LaPmO2Cl2 (P4mm) / HSE06 (remark: 4f levels left out) / computed minimum vertical gap between the valence and conduction bands: 5.84 eV
Ga2Te3 (Fmm2, #42) / rev-vdW-DF2 / density of states within about 0.2 eV of the Fermi energy: 0.473 states/eV per atom
InS (P-6m2) / MGGAC / computed Eg^dir: 1.901 eV [experimental value: InS (orthorhombic, Pnnm): smallest direct gap = 2.58 eV (single crystal, 10 K, optical absorption)]
L12 ScPt3 (Pm-3m), (110) surface, ending in 2 Pt over ScPt / r2SCAN / WF: 4.8 eV
CaLa2SnO6 (P21/c) / r2SCAN+rVV10 / computed Eg: 4.9 eV
TlAgF4 (Cmmm) / r2SCAN / conduction-band effective mass along a: 0.52 m0 / effective mass of electrons along the crystallographic c axis: 0.53 m0 / electron effective mass along the b axis: 0.63 m0
LaMgRu (C2/m, #12) / r2SCAN / electric field gradient Vzz at La: 15.6 ×10²¹ V/m² / La quadrupolar asymmetry parameter ηQ: 0.48 / magnitude of CQ(La): 77.6 MHz / highest nuclear quadrupole resonance frequency of lanthanum: 16.2 MHz / electric field gradient Vzz at Mg: 1.33 ×10²¹ V/m² / Mg quadrupolar asymmetry parameter ηQ: 0.22
I4/mmm In(001)/I4_1/amd MoB(001) / r2SCAN+rVV10 / work of separation: 1.95 J m⁻² / shortest film–substrate distance: 2.38 Å / ΔΦ (film relative to the substrate): -0.586 eV